In the gas phase, arsenic has a first ionization energy of 9.79 eV as a free atom.

What is the first ionization energy of selenium? It is 9.75 eV.